Calculated properties

r2SCAN+rVV10 predicts that Cs2HBr (R3m) has a volume of 38.4 Å³/atom.
DFT (LDA) predicts that lead tin chloride (Pb2SnCl6) (R-3m, No. 166) has a volume of 27.5 Å³/atom.
r2SCAN+U predicts that KCe3Br8 (C2/m) has a volume of 41.2 Å³/atom.
DFT-r2SCAN gives lithium indium oxide (LiInO2) (C2/m, No. 12) a volume of 10.9 Å³/atom.
r2SCAN+D3(BJ) predicts that Ta3NbW2Ag2 intermetallic (Pmm2, No. 25) (at p = 3 GPa) has a volume of 16.8 Å³/atom.
DFT-r2SCAN predicts that ordered Ca3Mg1.5Zn0.5 (P21/m, No. 11) has a volume of 32.1 Å³/atom.
r2SCAN+rVV10 predicts that C22H12S2 (P21, No. 4) has a volume of 10.2 Å³/atom. When it is measured, the volume is 10.66 Å³/atom (293 K, diffraction).
PET-MAD-S 1.6 (machine-learned potential) predicts that cesium cadmium bismuth bromide (CsCdBiBr6) (P-31c, No. 163) has a volume of 41.7 Å³/atom.
DFT-r2SCAN predicts that Ba2Mg7 intermetallic (R-3m, No. 166) has a volume of 31.0 Å³/atom.
DFT-r2SCAN predicts that tantalum tungsten aluminum carbide (Ta4W2Al3C3) (C2/c, No. 15) has a volume of 13.9 Å³/atom.
DFT-HSE06 predicts that rhombohedral BiFeO3 (R3c, No. 161) ((10-10)-plane biaxial strain: -2%) has a volume of 12.3 Å³/atom. Experiment gives unstrained BiFeO3 (R3c) a volume of 12.46 Å³/atom (298 K, diffraction).
DFT-r2SCAN gives YZrCu4 (P4/mmm) a volume of 16.3 Å³/atom.
r2SCAN+rVV10 predicts that luzonite-type In0.75Ga0.25As (P-43m, No. 215) has a volume of 26.6 Å³/atom.
DFT-r2SCAN gives Ca4SnGeTe6 (C2/m, No. 12) a volume of 31.8 Å³/atom.
DFT-r2SCAN gives Ta2Ni7 intermetallic (C2/m, No. 12) a volume of 11.8 Å³/atom.
DFT-r2SCAN predicts that copper hafnium sulfide (CuHf4S8) (F-43m, No. 216) has a volume of 21.2 Å³/atom.
r2SCAN+rVV10 gives C16H24Cl2N2O4 (P-1, No. 2) a volume of 8.4 Å³/atom. When it is measured, the volume is 8.71 Å³/atom (100 K, diffraction).
HSEsol gives GeTe (F-43m, No. 216) a volume of 36.7 Å³/atom. Measurements on GeTe (Fm-3m) find a volume of 26.81 Å³/atom (diffraction).
DFT-r2SCAN predicts that Sr4Zn2As2BiSb (Cm, No. 8) has a volume of 30.7 Å³/atom.
DFT-r2SCAN predicts that potassium thallium fluoride (K5TlF6) (C2/m, No. 12) has a volume of 19.3 Å³/atom.
DFT-r2SCAN gives sodium manganese telluride (NaMn2Te3) (P-3m1, No. 164) a volume of 26.4 Å³/atom.
DFT-r2SCAN predicts that Zr2PdGa (P4/mmm) has a volume of 18.4 Å³/atom.
MACE-MPA-0 (machine-learned potential) predicts that PbSn4HgSe6 (P2/m) (+2% biaxial strain in the (010) plane) has a volume of 27.9 Å³/atom.